First-principles data

compound, space group, system, method, remark, result, observed
CuPt6Mo, P4/mmm, -, r2SCAN, "metallic, and in good metals electrons carry most of the heat", Pugh's ratio B/G 2.69; longitudinal wave velocity 4.60 km s⁻¹; transverse sound velocity 2.29 km s⁻¹; mean sound velocity vm 2.57 km s⁻¹; T_Debye 312 K; minimum lattice thermal conductivity 0.85 W m⁻¹ K⁻¹, -
GaPtNiMg, I-4m2, -, r2SCAN, -, magnesium electric field gradient (Vzz) -0.69 ×10²¹ V/m²; EFG asymmetry parameter η at the Mg site 0.00; magnitude of the Mg quadrupole coupling constant 3.34 MHz; frequency of the uppermost Mg NQR line 1.00 MHz; nickel electric field gradient (Vzz) 0.40 ×10²¹ V/m²; EFG asymmetry parameter η at the Ni site 0.00, -
NiLa3Si3, Imm2, "(101) surface plane, Si-terminated, with La, Si, La and Ni beneath and, on the other side, La-terminated, with Si and Ni beneath", r2SCAN, -, average surface energy of the two slab faces 1.16 J m-2; isotropic part of the mean tensile surface stress 0.9 N/m, -
TaLaAsO, P4/nmm, -, r2SCAN, -, volume 19.5 Å3/atom, -
InMg2SbN4, Pmn2_1, silicon interstitial, r2SCAN, with the framework broken, binding energy (BE) of one additional Si atom -3.02 eV, -
Cu3Pd2Ni3, R-3m, -, r2SCAN, -, volumetric mass density 9.99 g/cm³; decomposition energy (negative if stable) 79 meV/atom; crystal binding energy relative to isolated atoms 4.22 eV atom⁻¹; D(EF) 0.78 per eV per atom, -
VNiK2S4, Fddd, -, r2SCAN+rVV10, -, "single-axis rms displacement u_rms (K, 298 K) 0.156 Å; single-axis rms displacement u_rms (Ni, 298 K) 0.125 Å; single-axis rms displacement u_rms (V, 298 K) 0.106 Å; single-axis rms displacement u_rms (S, 298 K) 0.131 Å", -
GaZnMg2, P4/mmm, -, r2SCAN, -, magnesium electric field gradient (Vzz) 0.17 ×10²¹ V/m²; EFG asymmetry parameter η at the Mg site 0.33; magnitude of the Mg quadrupole coupling constant 0.834 MHz; frequency of the uppermost Mg NQR line 0.245 MHz; zinc electric field gradient (Vzz) -0.65 ×10²¹ V/m²; EFG asymmetry parameter η at the Zn site 0.00, -
AuRu2Y3, P4/mmm, -, r2SCAN, -, intensity reflection coefficient at 450 nm 43 %; intensity reflection coefficient at 550 nm 49 %; intensity reflection coefficient at 633 nm 50 %; intensity reflection coefficient at 650 nm 52 %, -
PtScP, P-6m2, -, PET-OMAD-S (machine-learned potential), -, C44 55.41 GPa; Poisson's ratio (Voigt–Reuss–Hill average) 0.330; polycrystalline longitudinal sound velocity 4.578 km s⁻¹; S-wave velocity of the polycrystalline material 2.308 km s⁻¹; ΘD (elastic) 303.5 K, -
ordered FeAl1.5Ga0.5, Fd-3m, -, PBEsol, -, volume 13.2 Å3/atom, -
La5IrGe2, Pbam, -, r2SCAN, -, volume 29.4 Å3/atom, -
ordered Sc0.25Ga0.25Al0.5N, P3m1, uniaxial strain ∥ [0001]: +1%, r2SCAN+D3(BJ)-ATM, -, strain energy 0.968 meV/atom; stress along the uniaxial loading direction (positive for tension) 2.718 GPa, -
interface between crystalline Ru3Pt and a-HfSiO4, -, -, r2SCAN, a learned potential made the glass; this method failed its lab check, effective workfunction Φ_eff 5.300 eV, -
Fe2Rh3, C2/m, -, r2SCAN, -, orbital-resolved DOS at EF for Fe 3d (eV⁻¹ per Fe atom) 0.85; orbital-resolved DOS at EF for Rh 4d (eV⁻¹ per Rh atom) 0.87, -
Ru3Sc3Pa, R3m, -, r2SCAN, -, volumetric mass density 8.32 g/cm³; decomposition energy (negative if stable) 0 meV/atom; crystal binding energy relative to isolated atoms 5.95 eV atom⁻¹; D(EF) 0.41 per eV per atom, -
Nb3Se4(10-10)/AlAs(110) interface, -, -, r2SCAN+rVV10, this method failed a lab check: work of separation, W_sep 0.941 J m-2, -
Fr2PbPoSe, P21/m, -, r2SCAN+rVV10, -, lead 6s occupation number per atom 1.8; centre of gravity of the occupied Pb 6s states with respect to the top of the valence band -7.53 eV; lead 6p occupation number per atom 2.0; polonium 6p occupation number per atom 4.7; centre of gravity of the occupied Po 6p states with respect to the top of the valence band -1.05 eV; selenium 4p occupation number per atom 5.0, -
Rb4TlF5, I4, -, PET-MAD-S 1.6 (machine-learned potential), -, bulk modulus B 30 GPa, -
MgGeO3, R32, -, rigid-ion Morse (force field), without LO-TO splitting, ω_max(Γ) 847 cm⁻¹, "MgGeO3 (R-3): highest zone-centre phonon 722 cm⁻¹ (powder, Raman and infrared spectroscopy)"
Mo3CsS3, P6_3/m, -, HSE06 with spin–orbit coupling, -, relaxation-time-normalized electrical conductivity of the undoped crystal at room temperature 64 ×10¹⁸ per Ω m s; relaxation-time-normalized electrical conductivity of the undoped crystal at 600 K 76 ×10¹⁸ per Ω m s; relaxation-time-normalized electrical conductivity of the undoped crystal at 900 K 79 ×10¹⁸ per Ω m s, -
Zr3Y4O12, P-1, "zirconium-on-yttrium antisite, Wyckoff position 2i (0.39, 0.7, 0.87), at the chemical potential limit that most favours the defect", r2SCAN with HSE06 band edges, further charges may be stable, formation energy for EF in the middle of the band gap -1.32 eV, -
TaCuRb2Se4, Fddd, titanium on the tantalum site, r2SCAN+rVV10 with HSE06 band edges, further charges may be stable, unpaired-spin count for q = 0 1; unpaired-spin count for q = -1 0.00, -
silver bromide, F-43m, -, HSE06, -, theoretical bandgap 2.43 eV, "AgBr (phase not stated): band gap 2.7 eV (single crystal, 4.2 K, indirect)"
NbHfCS, P-6m2, -, PBEsol, -, theoretical bandgap 0.00 eV, -
Sc4MgPbK6S12, P2/m, (10-1) surface plane, r2SCAN, -, surface energy per unit area 0.35 J m-2, -
Ag2GeTeS2, Imm2, -, HSE06 with spin–orbit coupling, -, intrinsic Seebeck coefficient along the a axis at 600 K -308 μV K⁻¹; intrinsic Seebeck coefficient along the a axis at 900 K -328 μV K⁻¹; intrinsic b-axis thermopower at 600 K -736 μV K⁻¹; intrinsic b-axis thermopower at 900 K -487 μV K⁻¹; intrinsic c-axis thermopower at 600 K -285 μV K⁻¹; intrinsic c-axis thermopower at 900 K -78 μV K⁻¹, -
Be5Te4S, P21, -, an optimally tuned hybrid (PBE-based), -, tuned percentage of short-range HF exchange 37.0 %; quadratic spread of the Wannier function used to tune the functional 2.90 Å², -
AlMg2CuS4, Pmn2_1, -, DD-r2SCANH with spin-orbit coupling, -, DD-r²SCANH Eg(min. direct) − Eg(fundamental) 0.00 eV, -
ThBa3Se7, Imm2, -, r2SCAN+rVV10, -, valence-band separation Ev1 − Ev2 0.08 eV, -
Ga2PbI2Br2, C2/m, -, r2SCAN+rVV10, -, me* 0.50 m0, -
Zn2Rh3Hf, P-3m1, -, r2SCAN, -, shortest Rh–Zn distance 2.58 Å; shortest Hf–Rh distance 2.64 Å, -